Computed values

Crystal & Space group & System & expt. & Method & Remark & Result \\
\hline
K$_{2}$ScTlCl$_{6}$ & R3, #146 & R3 atomic arrangement with 30% mixed pairs & - & PET-OMat-S (machine-learned potential) & - & ΔH$_{f}$ -2.04 eV atom⁻¹ \\
half-Heusler MgCuSb & - & +3% isotropic strain within the (001) plane & - & r2SCAN & - & theoretical density 5.688 g/cm3; mean nearest-neighbour distance 2.710 Å; minimum distance from Sb to its nearest neighbors 2.710 Å; longest Sb bond length in the first coordination shell 2.710 Å; relative change in the (001) interplanar spacing -2.549 % \\
ZnWSe$_{4}$ & P2/c, #13 & - & - & AM05 & - & ΔH$_{f}$ -0.14 eV atom⁻¹ \\
Mg$_{2}$Au$_{4}$GaSn & R$\bar{3}$m, #166 & - & - & r2SCAN & - & average Mg Bader charge 1.65 e; average Au Bader charge -1.07 e; average Ga Bader charge 0.56 e; average Sn Bader charge 0.41 e \\
Li2CrInO4 & C2/m & - & - & PBEsol & - & ΔH$_{f}$ -1.85 eV atom⁻¹ \\
C16H14N2O4Pb & C2/c & - & - & r2SCAN+rVV10 & - & closest H–C contact distance 1.08 Å; closest C–O contact distance 1.26 Å; closest N–C contact distance 1.32 Å; C–C nearest-neighbor distance 1.36 Å; closest N–Pb contact distance 2.52 Å \\
ZnS2O7 & P-1 & - & - & r2SCAN & without LO-TO splitting & highest optical phonon frequency at Γ 1355 cm-1 \\
Sn$_{3}$W electrode on a-Al$_{2}$O$_{3}$ & - & - & - & r2SCAN & a learned potential made the glass & work function Φ of the detached electrode 4.261 eV; work of separation with slabs frozen at the interface geometry 0.370 J/m² \\
La$_{4}$NiPt$_{3}$Si$_{4}$ & C2, #5 & P = 1.5 GPa & - & PBEsol & - & wavenumber of the lowest-lying optical phonon at the Brillouin zone centre (negative if imaginary) 60.61 cm-1 \\
Ba$_{2}$CeYO$_{6}$ & P2$_{1}$/c, #14 & - & - & r2SCAN & - & computed VBM-to-CBM gap of the insulating spin channel 2.92 eV \\
alpha-quartz SiO$_{2}$ & P3$_{2}$21, #154 & Hf$_{Si}$-As$_{Si}$ pair & - & r2SCAN & - & metastable ε(+1/0) − E$_{v}$ 3.31 eV \\
Co$_{7}$Sn$_{8}$ & P2/m, #10 & - & - & r2SCAN & - & shear modulus μ 63.4 GPa; Young's modulus 160 GPa; Poisson's ratio (μ) 0.27; theoretical density 8.80 g/cm3; B 113 GPa; universal anisotropic index 0.38 \\
Mg$_{3}$NiO$_{4}$ & Cmmm, #65 & - & - & r2SCAN+U & - & constant-volume specific heat capacity at 298 K 0.765 J g⁻¹ K⁻¹ \\
CaMnO$_{3}$ & Cmcm, #63 & - & - & vdW-DF2 & doubtful & m$_{e}$* 1.64 m₀ \\
ZnMnTi2O6 & No. 146 & 600 K & - & r2SCAN+U & - & phonon frequency at which cumulative κ$_{lat}$ reaches 50% of the total 70 cm-1; phonon frequency at which cumulative κ$_{lat}$ reaches 90% of the total 275 cm-1 \\
Pd$_{7}$AgSe$_{2}$ & I4/mmm, #139 & - & - & r2SCAN & - & unscreened plasma energy of the conduction electrons 3.84 eV; minimum unscreened plasma energy over polarizations 3.43 eV; quasi-static Q$_{LSPR}$ (−ε$_{1}$/ε$_{2}$) at 633 nm 0.17; solar absorptance of an opaque sample 38 %; light transmittance τ$_{v}$ of a 10 nm layer 25 %; spectral extent of optical hyperbolicity 0.00 eV \\
VTaS$_{4}$ & P2/c, #13 & - & - & r2SCAN & doubtful: the cells may be in different spin or electronic states, so their differences needn't come from the stated change & near-Fermi-level density of states (DOS, window half-width ≈ 0.4 eV) 0.626 states/eV per atom \\
LaY$_{3}$B$_{24}$ & P4/mmm, #123 & - & - & r2SCAN & - & Fermi-level DOS projected onto La 5d orbitals (per eV per La atom) 0.29; Fermi-level DOS projected onto La 4f orbitals (per eV per La atom) 0.16; Fermi-level DOS projected onto Y 4d orbitals (per eV per Y atom) 0.39; Fermi-level DOS projected onto B 2p orbitals (per eV per B atom) 0.061 \\
CO2 & P42/mnm & at 4 GPa & - & PBEsol+D3 & - & wavenumber of the lowest-lying optical phonon at the Brillouin zone centre (negative if imaginary) 152.3 cm-1 \\
Mg3(BO3)2 & Pnnm & C on O's site, site 4g at 0.25 0.68 0 & - & HSE06 & further charges may be stable & ε(+4/+3) − E$_{v}$ 2.16 eV; E$_{c}$ − ε(+4/+3) 5.11 eV; ε(+3/+2) − E$_{v}$ 2.18 eV; E$_{c}$ − ε(+3/+2) 5.09 eV; ε(+2/+1) − E$_{v}$ 2.28 eV; E$_{c}$ − ε(+2/+1) 4.98 eV \\
Nb$_{2}$Ir$_{2}$GaSb & I$\bar{4}$2d, #122 & at T = 600 K & - & r2SCAN & - & upper cut-off frequency enclosing 50% of the integrated spectral thermal conductivity κ(ω) for 100 nm grains 83 cm-1; upper cut-off frequency enclosing 90% of the integrated spectral thermal conductivity κ(ω) for 100 nm grains 162 cm-1 \\
Hf$_{2}$RuTiO$_{8}$ & Cmmm, #65 & lattice parameters set to Hf$_{2}$ZrTiO$_{8}$ values & - & r2SCAN & - & max. atomic spin moment m$_{s}$ 1.552 μ_B \\
Cu$_{2}$TiSe$_{3}$ & C2/m, #12 & point defect H$_{i}$, at the allowed chemical potentials that minimize its formation energy & - & r2SCAN with HSE06 band edges & - & formation energy at the VBM for charge state +1 1.16 eV; formation energy at the VBM for charge state 0 1.84 eV; formation energy at the VBM for charge state -1 2.59 eV \\
LiCN & Pnma & - & - & r2SCAN & - & hydrostatic pressure coefficient of the energy gap -888 meV/GPa; computed band gap volume deformation potential 5.04 eV; computed dE_g^dir/d ln V 5.04 eV; B 5.7 GPa \\
WNbCSn & P-6m2 & - & - & PBEsol & - & compression modulus 192 GPa \\
huntite-type HoAl$_{3}$(BO$_{3}$)$_{4}$ & - & - & - & r2SCAN & - & closest B–O contact distance 1.37 Å; closest Al–O contact distance 1.86 Å; closest Ho–O contact distance 2.31 Å \\
chalcopyrite LiInSe2 & I-42d & - & LiInSe2 (Pna21): band gap 2.86 eV & evGW0 from r2SCAN & - & minimum direct band gap (evGW0) 3.26 eV \\
Co2N & Pnnm & - & volume 9.52 Å³/atom (diffraction) & MS0 & doubtful: it relaxed to a cell whose proportions differ from the given one's by over 8% & average volume per atom 8.9 Å^3/atom \\
Cs$_{3}$Au$_{3}$Bi$_{2}$ & R$\bar{3}$m, #166 & - & - & r2SCAN & - & ΔH$_{f}$ -0.48 eV atom⁻¹ \\
YF$_{3}$ & P$\bar{3}$c1, #165 & conduction electrons & - & r2SCAN+SOC & The electrons are so heavy that they may hop rather than move in bands, which the calculation assumes & Seebeck coefficient at 900 K and a carrier concentration of 1e+18 cm⁻³ -857 μV/K; Seebeck coefficient at 900 K and a carrier concentration of 1e+19 cm⁻³ -659 μV/K; Seebeck coefficient at 900 K and a carrier concentration of 1e+20 cm⁻³ -461 μV/K; Seebeck coefficient at 900 K and a carrier concentration of 1e+21 cm⁻³ -261 μV/K \\
Hf4FeP & P4/mcc & - & - & r2SCAN & - & compression modulus 138 GPa \\
Y2FeNiAl4 & Amm2 & - & - & r2SCAN & metallic, and in good metals electrons carry most of the heat & B/G ratio 1.68; longitudinal wave speed c$_{L}$ 5.93 km s⁻¹; shear-wave speed c$_{s}$ 3.41 km s⁻¹; v$_{m}$ 3.79 km s⁻¹; θ$_{D}$ 430 K; minimal lattice thermal conductivity (k$_{min}$) 1.0 W/m·K \\